Calculated properties

Compound & Symmetry & Case & Functional & Remark & Result & observed \\
\hline
tetragonal Nd$_{2}$InGe$_{2}$ & P4/mbm, No. 127 & - & PBEsol, harmonic, at constant volume & - & constant-volume heat capacity at 298 K (PBEsol, harmonic approximation) 121.0 J/(mol K) & - \\
wurtzite BeO & P63mc & at 6 GPa & PET-OMAD-S (machine-learned potential) & - & lowest zone-center optical phonon frequency (negative if imaginary) 301.6 cm^-1; linear CTE α$_{avg}$ (300 K) 4.113 10⁻⁶/K; CTE perpendicular to c at 300 K 5.186 10⁻⁶/K; c-axis coefficient of thermal expansion (CTE) at 300 K 1.965 10⁻⁶/K; heat-capacity-weighted average of the mode Grüneisen parameters at 300 K 0.921; constant-pressure heat capacity (Cp) at 300 K 25.56 J/(mol K) & BeO (P63mc) at ambient pressure: linear thermal expansion coefficient = 9 10⁻⁶/K (mean value), linear thermal expansion coefficient = 7.1 10⁻⁶/K (in the basal plane, 301 to 525 K), linear thermal expansion coefficient = 8.9 10⁻⁶/K (along c, 301 to 1405 K), Grüneisen parameter = 1.19 (298 K), heat capacity = 25.4 J/(mol K) (298.15 K) \\
Hf2Ti4CN & Immm & - & PBEsol, quasi-harmonic to first order, at constant pressure & - & molar heat capacity C$_{p}$ at 300 K using the PBEsol functional 169.6 J/(mol K) & - \\
AlB2-type hafnium diboride (HfB2) & #191 & - & DFT (PBEsol) & - & entropy at 298.15 K 41.79 J/(mol K) & standard entropy = 10.2 cal/(mol K) (298 K) \\
L21 InPd$_{2}$Y & - & - & DFT (PBEsol) & - & lowest zone-center optical phonon frequency (negative if imaginary) 81.01 cm^-1; linear CTE α$_{avg}$ (300 K) 15.31 10⁻⁶/K; heat-capacity-weighted average of the mode Grüneisen parameters at 300 K 2.502; constant-pressure heat capacity (Cp) at 300 K 102.00 J/(mol K); entropy at 298.15 K 174.96 J/(mol K) & - \\
zinc telluride (ZnTe) & #216 & - & DFT (PBEsol) & - & linear CTE α$_{avg}$ (300 K) 7.912 10⁻⁶/K; heat-capacity-weighted average of the mode Grüneisen parameters at 300 K 0.854; constant-pressure heat capacity (Cp) at 300 K 48.32 J/(mol K); entropy at 298.15 K 81.50 J/(mol K) & linear thermal expansion coefficient = 8.5 10⁻⁶/K (zincblende, 300 K), Grüneisen parameter = 0.07 (zincblende, low-temperature limit, from thermal expansion), heat capacity = 49.7 J/(mol K) (zincblende, 298 K), standard entropy = 81.94 J/(mol K) (298.15 K, adiabatic calorimetry) \\
c-silicon (Si) & - & - & DFT (PBEsol) & - & heat-capacity-weighted average of the mode Grüneisen parameters at 300 K 0.411; constant-pressure heat capacity (Cp) at 300 K 19.99 J/(mol K); entropy at 298.15 K 19.57 J/(mol K) & Grüneisen parameter = 0.46 (thermal Grüneisen parameter), heat capacity = 20 J/(mol K) (300 K), standard entropy = 18.83 J/(mol K) (298.15 K) \\
antiperovskite InSc$_{3}$C & - & - & PET-OMAD-S (machine-learned potential) & - & linear CTE α$_{avg}$ (300 K) 7.679 10⁻⁶/K; heat-capacity-weighted average of the mode Grüneisen parameters at 300 K 1.154; constant-pressure heat capacity (Cp) at 300 K 109.95 J/(mol K); entropy at 298.15 K 133.05 J/(mol K) & - \\
TcTiSi & #189 & - & r2SCAN, harmonic & - & ratio of upper to lower edge energy of the lowest-energy phonon gap with the r2SCAN meta-GGA (taken as 1 if gapless) 1.08; E$_{ZPE}$ (r2SCAN) 50.3 meV per atom; r2SCAN phonon entropy S$_{ph}$(298 K) 66.6 J/(mol K) & - \\
layered antiperovskite Li7O2Br3 & I4/mmm & - & r2SCAN, harmonic, at constant volume & - & lattice specific heat at 298 K in the harmonic approximation (r2SCAN) 252 J/(mol K) & - \\
In2BPSb2 & I-4m2 & - & DFT (PBEsol) & - & lowest zone-center optical phonon frequency (negative if imaginary) 29.86 cm^-1; constant-pressure heat capacity (Cp) at 300 K 135.84 J/(mol K) & - \\
monoclinic Pb$_{2}$TmSbO$_{6}$ & C2/c, No. 15 & - & r2SCAN, harmonic, at constant volume & - & lattice specific heat at 298 K in the harmonic approximation (r2SCAN) 206 J/(mol K) & - \\
luzonite-type InGa3P4 & P-43m & - & DFT (PBEsol) & - & linear CTE α$_{avg}$ (300 K) 5.045 10⁻⁶/K; heat-capacity-weighted average of the mode Grüneisen parameters at 300 K 0.700; constant-pressure heat capacity (Cp) at 300 K 177.04 J/(mol K); entropy at 298.15 K 222.80 J/(mol K) & - \\
L12 MgAg$_{3}$ & - & - & DFT (PBEsol) & - & lowest zone-center optical phonon frequency (negative if imaginary) 107.2 cm^-1; linear CTE α$_{avg}$ (300 K) 18.43 10⁻⁶/K; heat-capacity-weighted average of the mode Grüneisen parameters at 300 K 2.226; constant-pressure heat capacity (Cp) at 300 K 100.28 J/(mol K); entropy at 298.15 K 157.16 J/(mol K) & - \\
fluorite-type SrCl2 & Fm-3m & - & DFT (PBEsol) & - & linear CTE α$_{avg}$ (300 K) 22.65 10⁻⁶/K; heat-capacity-weighted average of the mode Grüneisen parameters at 300 K 1.798; constant-pressure heat capacity (Cp) at 300 K 74.64 J/(mol K); entropy at 298.15 K 113.70 J/(mol K) & linear thermal expansion coefficient = 24.2 10⁻⁶/K (300 K, smoothed values, cast specimen, fused quartz push-rod dilatometry), heat capacity = 18.07 cal/(mol K) (α, 298 K), standard entropy = 114.85 J/(mol K) (α, 298 K) \\
rubidium (Rb) & #229 & - & DFT (PBEsol) & doubtful & linear CTE α$_{avg}$ (300 K) 68.41 10⁻⁶/K; heat-capacity-weighted average of the mode Grüneisen parameters at 300 K 1.242; constant-pressure heat capacity (Cp) at 300 K 27.47 J/(mol K); entropy at 298.15 K 74.51 J/(mol K) & linear thermal expansion coefficient = 90 10⁻⁶/K (293 K), Grüneisen parameter = 1.48 (293 K, from expansion), heat capacity = 31 J/(mol K) (bcc, 300 K), standard entropy = 76.78 J/(mol K) (298.15 K) \\
rock salt lead selenide (PbSe) & #225 & - & DFT (LDA) & - & linear CTE α$_{avg}$ (300 K) 17.02 10⁻⁶/K; heat-capacity-weighted average of the mode Grüneisen parameters at 300 K 2.090; constant-pressure heat capacity (Cp) at 300 K 50.62 J/(mol K); entropy at 298.15 K 98.30 J/(mol K) & linear thermal expansion coefficient = 19.4 10⁻⁶/K (298 K), Grüneisen parameter = 1.65 (NaCl type), heat capacity = 50.2 J/(mol K) (298.15 K, evaluated compilation), standard entropy = 24.5 cal/(mol K) (NaCl type, 298 K) \\
hcp Sc & P63/mmc & - & PET-OMAD-S (machine-learned potential) & - & lowest zone-center optical phonon frequency (negative if imaginary) 135.3 cm^-1; linear CTE α$_{avg}$ (300 K) 8.442 10⁻⁶/K; heat-capacity-weighted average of the mode Grüneisen parameters at 300 K 0.731; constant-pressure heat capacity (Cp) at 300 K 23.98 J/(mol K); entropy at 298.15 K 34.72 J/(mol K) & linear thermal expansion coefficient = 10.2 10⁻⁶/K (polycrystal, 295 K, CRC Handbook value), Grüneisen parameter = 1.16 (hcp (α), 298 K), heat capacity = 25.6 J/(mol K) (298 K), standard entropy = 8.28 cal/(mol K) (α, 298 K) \\
LaCsS$_{2}$ & #166 & - & PET-OMAD-S (machine-learned potential) & - & linear CTE α$_{avg}$ (300 K) 15.71 10⁻⁶/K; heat-capacity-weighted average of the mode Grüneisen parameters at 300 K 1.420; constant-pressure heat capacity (Cp) at 300 K 98.24 J/(mol K); entropy at 298.15 K 167.76 J/(mol K) & - \\
Pd$_{2}$SrP$_{2}$ & #139 & - & DFT (PBEsol) & - & lowest zone-center optical phonon frequency (negative if imaginary) 90.22 cm^-1; linear CTE α$_{avg}$ (300 K) 15.22 10⁻⁶/K; heat-capacity-weighted average of the mode Grüneisen parameters at 300 K 2.366; constant-pressure heat capacity (Cp) at 300 K 121.65 J/(mol K); entropy at 298.15 K 172.60 J/(mol K) & - \\
Pb & Fm-3m & at 2 GPa & DFT (PBEsol) & - & linear CTE α$_{avg}$ (300 K) 18.73 10⁻⁶/K; heat-capacity-weighted average of the mode Grüneisen parameters at 300 K 2.204; constant-pressure heat capacity (Cp) at 300 K 26.07 J/(mol K); entropy at 298.15 K 60.32 J/(mol K) & Pb (Fm-3m) at ambient pressure: linear thermal expansion coefficient = 29.3 10⁻⁶/K (milled), Grüneisen parameter = 2.73 (298 K, from thermal expansion data), heat capacity = 26.7 J/(mol K), standard entropy = 64.8 J/(mol K) (298.15 K, evaluated compilation) \\
wolframite-type gallium niobate (GaNbO4) & - & - & PBEsol, quasi-harmonic to first order, at constant pressure & - & molar heat capacity C$_{p}$ at 300 K using the PBEsol functional 113.4 J/(mol K) & - \\
tantalum nitride (TaN) & #194 & - & PBEsol, harmonic, at constant volume & - & constant-volume heat capacity at 298 K (PBEsol, harmonic approximation) 37.4 J/(mol K) & TaN (phase not stated): heat capacity = 41.9 J/(mol K) (298.15 K) \\
trigonal magnesium antimonide (Mg3Sb2) & - & - & PET-OMAD-S (machine-learned potential) & - & entropy at 298.15 K 185.60 J/(mol K) & standard entropy = 136.6 J/(mol K) (hexagonal, 298 K) \\
K2NiF4-type MgK$_{2}$F$_{4}$ & - & - & PBEsol, quasi-harmonic to first order, at constant pressure, with the electrons' part, if any & - & molar heat capacity C$_{p}$ at 300 K using the PBEsol functional 161.7 J/(mol K) & - \\
KSiB5 & Pnma & - & a learned potential, harmonic, at constant volume, on a structure that the potential relaxed and DFT didn't & - & harmonic heat capacity at 298 K by a learned potential 105.0 J/(mol K) & - \\
stishovite (silica) (SiO2) & - & at a pressure of 8 GPa & DFT (PBEsol) & - & lowest zone-center optical phonon frequency (negative if imaginary) 206.7 cm^-1; linear CTE α$_{avg}$ (300 K) 3.382 10⁻⁶/K; CTE perpendicular to c at 300 K 4.073 10⁻⁶/K; c-axis coefficient of thermal expansion (CTE) at 300 K 2.000 10⁻⁶/K; heat-capacity-weighted average of the mode Grüneisen parameters at 300 K 1.119; constant-pressure heat capacity (Cp) at 300 K 41.19 J/(mol K) & SiO2 (stishovite, P42/mnm) at ambient pressure: linear thermal expansion coefficient = 8 10⁻⁶/K (along a, 291 to 773 K), linear thermal expansion coefficient = 4.1 10⁻⁶/K (along c, 298 to 673 K), Grüneisen parameter = 1.273 (single crystal, 298 K, Hill average from single-crystal constants, Brillouin scattering), heat capacity = 42.2 J/(mol K) (298 K, assessed from experimental data) \\
rock-salt SrTe & Fm-3m & - & PET-OMAD-S (machine-learned potential) & - & linear CTE α$_{avg}$ (300 K) 14.00 10⁻⁶/K; heat-capacity-weighted average of the mode Grüneisen parameters at 300 K 1.228; constant-pressure heat capacity (Cp) at 300 K 49.70 J/(mol K); entropy at 298.15 K 92.08 J/(mol K) & - \\
VSeI & #11 & double counting: following, kelvin: 600 & PBEsol+DMFT at 600 K & - & magnetic-ion contribution to the states at the poorer edge of the DMFT gap (0 if there is no gap or a wide band sets it) 0.0 %; electronic heat capacity coefficient by DMFT 49.2 mJ/(mol K²) & - \\
SnPt$_{3}$Ni$_{3}$Te$_{2}$ & #107 & - & a learned potential, harmonic, at constant volume, on a structure that the potential relaxed and DFT didn't & - & harmonic heat capacity at 298 K by a learned potential 216.0 J/(mol K) & - \\
LaCrO3 & R-3c & - & harmonic phonons (r2SCAN+U, with PBE+U's Born charges) & - & phonon entropy at 298 K calculated with r²SCAN+U 102.0 J/(mol K); min ω$_{ph}$(q) over cell-doubling q (r2SCAN+U, < 0 if imaginary) 63 cm^-1; ω$_{upper}$/ω$_{lower}$ of the lowest-lying phonon gap (r2SCAN+U, 1 if none) 1.06; highest Γ-point phonon frequency without LO-TO splitting (r2SCAN+U) 744 cm^-1; frequency of the most unstable phonon mode from r²SCAN+U (negative, or 0 if all modes are stable) 0 cm^-1; lowest q = 0 optical phonon wavenumber at the r2SCAN+U level (negative for an unstable mode) 46 cm^-1 & - \\
Ti4As3 & I-43d & - & PBEsol+DMFT at 600 K with a fixed double counting & - & magnetic-ion contribution to the states at the poorer edge of the DMFT gap (0 if there is no gap or a wide band sets it) 0.0 %; electronic heat capacity coefficient by DMFT 18.9 mJ/(mol K²) & - \\